Simulation summary

Compound & Symmetry & Method & low-frequency dielectric constant & experiment \\
\hline
LaGaO3 & Imma & DFT-r2SCAN & 28 & LaGaO3 (Pnma): static permittivity = 25 (single crystal) \\